First-principles data

LiBrF₄ (P1̄)
functional: r²SCAN
ρ_calc: 2.95 g/cm3
cohesive energy per atom: 2.73 eV per atom

MgCdS₂ (P3m1)
functional: r2SCAN+rVV10
ρ_calc: 3.51 g/cm3
energy above the convex hull of competing phases: 30 meV atom⁻¹
cohesive energy per atom: 3.54 eV per atom

NaVO₂(OH)₂ (Fdd2)
functional: r²SCAN
ρ_calc: 2.64 g/cm3
energy above the convex hull of competing phases: 40 meV atom⁻¹
cohesive energy per atom: 4.64 eV per atom

Pt₂SnSi₂ (P6₃/mmc)
functional: r²SCAN
ρ_calc: 10.64 g/cm3
energy above the convex hull of competing phases: -23 meV atom⁻¹
cohesive energy per atom: 5.37 eV per atom
density of states at the Fermi energy: 0.27 per eV per atom

Ba2ScInO5 (Ima2)
functional: r²SCAN
ρ_calc: 5.66 g/cm3
energy above the convex hull of competing phases: 25 meV atom⁻¹
cohesive energy per atom: 5.60 eV per atom

Zr₃Bi (Pm3̄m)
functional: r²SCAN
ρ_calc: 8.72 g/cm3
cohesive energy per atom: 5.08 eV per atom
density of states at the Fermi energy: 1.334 per eV per atom

AgFeSe2 (Pna21)
functional: r2SCAN+rVV10
ρ_calc: 5.64 g/cm3
cohesive energy per atom: 3.65 eV per atom

B1 AgCl
functional: r²SCAN
ρ_calc: 5.58 g/cm3
energy above the convex hull of competing phases: -51 meV atom⁻¹
cohesive energy per atom: 2.73 eV per atom
measured: density 5.5 g/cm³ (specific gravity), cohesive energy 127 kcal/mol

BiMnTe₂I (P3m1)
functional: r2SCAN+rVV10
ρ_calc: 6.54 g/cm3
energy above the convex hull of competing phases: 18 meV atom⁻¹
cohesive energy per atom: 2.96 eV per atom

Pt₅GeP (P4/mmm)
functional: r²SCAN
ρ_calc: 16.72 g/cm3
energy above the convex hull of competing phases: 104 meV atom⁻¹
cohesive energy per atom: 5.40 eV per atom
density of states at the Fermi energy: 0.39 per eV per atom

CaCd₃O₄ (Pm3̄m)
functional: GGA-PBEsol
ρ_calc: 6.967 g/cm3
average nearest-neighbor distance: 2.360 Å
lattice parameter a: 4.720 Å
mean separation ⟨d⟩ between cadmium and its 6 closest neighbors: 2.360 Å
mean separation ⟨d⟩ between calcium and its 6 closest neighbors: 2.360 Å

Bi₂SnO₅ (Cmc2₁)
functional: r²SCAN
ρ_calc: 8.05 g/cm3
energy above the convex hull of competing phases: 118 meV atom⁻¹
cohesive energy per atom: 4.16 eV per atom

NiPd (P4/mmm)
functional: r²SCAN
ρ_calc: 10.69 g/cm3
energy above the convex hull of competing phases: 43 meV atom⁻¹
cohesive energy per atom: 4.35 eV per atom
density of states at the Fermi energy: 1.22 per eV per atom

YGaH (Cmcm)
functional: r²SCAN
ρ_calc: 5.59 g/cm3
energy above the convex hull of competing phases: 40 meV atom⁻¹
density of states at the Fermi energy: 0.32 per eV per atom

U2AsP (P2/m)
functional: r²SCAN
ρ_calc: 9.87 g/cm3
energy above the convex hull of competing phases: 19 meV atom⁻¹
cohesive energy per atom: 5.55 eV per atom
density of states at the Fermi energy: 0.63 per eV per atom

LaEuO₂I₂ (P4mm)
functional: r²SCAN
ρ_calc: 5.96 g/cm3
energy above the convex hull of competing phases: 13 meV atom⁻¹
cohesive energy per atom: 5.15 eV per atom
density of states at the Fermi energy: 0.55 per eV per atom

Sb₂O₃ (R3m)
functional: r2SCAN+D4
ρ_calc: 4.43 g/cm3
measured: Sb2O3 (valentinite, Pccn): density 5.8292 g/cm³ (298 K, X-ray diffraction)

Si₄OCl₄ (Amm2)
functional: r2SCAN+D4
ρ_calc: 1.92 g/cm3
energy above the convex hull of competing phases: 227 meV atom⁻¹

inverse spinel MgIn₂S₄ (Imma)
functional: r²SCAN
ρ_calc: 4.07 g/cm3
energy above the convex hull of competing phases: -16 meV atom⁻¹
cohesive energy per atom: 3.66 eV per atom
measured: MgIn2S4 (spinel, Fd-3m): density 4.132 g/cm³ (X-ray density)

AlSb (Pa3̄)
functional: GGA-PBE
ρ_calc: 4.50 g/cm3
energy above the convex hull of competing phases: 115 meV atom⁻¹
cohesive energy per atom: 3.12 eV per atom
density of states at the Fermi energy: 0.00 per eV per atom
measured: AlSb (F-43m): density 4.26 g/cm³ (300 K), cohesive energy 3.52 eV per atom

LaIrGa₂ (Cmcm)
functional: r²SCAN
ρ_calc: 9.58 g/cm3
energy above the convex hull of competing phases: 45 meV atom⁻¹
cohesive energy per atom: 4.97 eV per atom
density of states at the Fermi energy: 0.69 per eV per atom

CaNi₂Si₂ (I4/mmm)
functional: GGA-PBEsol
ρ_calc: 4.754 g/cm3
average nearest-neighbor distance: 2.438 Å
lattice parameter a: 3.948 Å
lattice constant c: 9.577 Å
average nearest-neighbor distance at the 16-coordinate Ca site: 3.080 Å
measured: a = 3.987, c = 9.672 Å (diffraction)

Li₄NCl (R3̄m)
functional: r2SCAN+rVV10
ρ_calc: 1.73 g/cm3
energy above the convex hull of competing phases: -7 meV atom⁻¹
cohesive energy per atom: 3.13 eV per atom

Cs₂CdBr₄ (Ama2)
functional: GGA-PBE
ρ_calc: 3.54 g/cm3
energy above the convex hull of competing phases: 6 meV atom⁻¹
cohesive energy per atom: 2.55 eV per atom

RbAgCl2 (P-3m1)
functional: GGA-PBEsol
ρ_calc: 4.185 g/cm3
average nearest-neighbor distance: 2.879 Å
lattice parameter a: 4.119 Å
lattice constant c: 7.137 Å
average nearest-neighbor distance at the 3-coordinate Cl site: 2.771 Å

Lu₃YTe₆ (C2/m)
functional: r2SCAN+rVV10
ρ_calc: 6.91 g/cm3
energy above the convex hull of competing phases: 53 meV atom⁻¹
cohesive energy per atom: 4.84 eV per atom

KMgBi (P4/nmm)
functional: r2SCAN+rVV10
ρ_calc: 4.57 g/cm3
energy above the convex hull of competing phases: -156 meV atom⁻¹
cohesive energy per atom: 2.38 eV per atom

YbAuSb (P6₃mc)
functional: r²SCAN
ρ_calc: 11.30 g/cm3
cohesive energy per atom: 3.57 eV per atom
density of states at the Fermi energy: 0.15 per eV per atom

Pt₃Ga₂Al₃Si (Imm2)
functional: r²SCAN
ρ_calc: 9.11 g/cm3
energy above the convex hull of competing phases: 8 meV atom⁻¹
cohesive energy per atom: 5.04 eV per atom
density of states at the Fermi energy: 0.35 per eV per atom

Ga₂SiO₅ (Pnnm)
functional: r²SCAN
ρ_calc: 4.42 g/cm3
energy above the convex hull of competing phases: 19 meV atom⁻¹
cohesive energy per atom: 5.49 eV per atom

MgCuAl (Cmcm)
functional: r²SCAN
ρ_calc: 4.09 g/cm3
energy above the convex hull of competing phases: -8 meV atom⁻¹
cohesive energy per atom: 3.28 eV per atom
density of states at the Fermi energy: 0.19 per eV per atom

Ba₃Au (Cmcm)
functional: GGA-PBEsol
ρ_calc: 5.68 g/cm3
density of states at the Fermi energy: 1.14 per eV per atom